crystal, space group, system, expt., functional, calculated E_gap [eV]
La3Cu2Zn2Si4, Immm, -, -, r²SCAN, 0.00
KNiNpS3, No. 63, -, -, HSE06, 1.82
Sc5SnBi4, I4/m, "(110) surface, 6.6 Å film", -, HSE06, 0.00
Sr2Bi2O7, No. 74, "-2.4% uniaxial strain along [001], other dimensions held", -, PBEsol, 0.41
Bi3SbSi2O10, P1, -, -, evGW0@r2SCAN, 4.05
zinc hexafluorostannate, No. 148, "+3% biaxial strain in the (0001) plane, other dimensions held", -, HSE06, 6.29
NbPb2S5Se, No. 156, on the lattice of NbSn2S5Se, -, r2SCAN+rVV10, 0.00
Ba2PbThO6, No. 14, -, -, HSE06, 3.61
ordered CoGa0.75Al0.25, No. 166, at 4.5 GPa, -, HSE06, 0.00
In4Se5S3, Cm, Cm order with 52% unlike pairs, -, HSE06+D3, 1.03
Sc2Se2Te, Immm, -1% biaxial strain in the (001) plane, -, PBEsol, 0.28
Ba3In2O6, No. 139, -1.5% uniaxial strain along [100], "unstrained Ba3In2O6 (tetragonal, I4/mmm): band gap = 2.8 eV (powder)", LAK, 1.59
spinel MgSc2Te4, -, -, -, G0W0 with spin-orbit coupling, 1.38
MnZrO3, No. 161, -, -, HSE06, 4.59
tin(II) telluride, No. 62, -0.5% uniaxial strain along [010], "unstrained SnTe (NaCl type, Fm-3m): band gap = 0.3 eV", HSE06, 0.52
BaMg2O3, No. 71, -2.25% biaxial strain in the (010) plane, -, HSE06, 4.72
ordered Ge0.5Si0.5O2, No. 109, +1.5% biaxial strain in the (001) plane, -, QSGW, 7.00
Fe4Ge3, P-3m1, -, -, r²SCAN, 0.00
C14H12N2S4, P21/c, -, -, HSE06, 4.14
Cu2HgGeSe2Te2, Fmm2, -, -, vdW-DF3-opt2, 0.00
ordered Cd0.2Hg0.8Se, No. 82, "-4.5% biaxial strain in the (001) plane, other dimensions held", -, HSE06, 0.24
LiMnI3, No. 12, -, -, HSE06, 4.19
Sc2(HPO3)3, P63/m, -, -, HSE06, 6.77
Al2GeO5, No. 63, -, -, HSE06, 6.02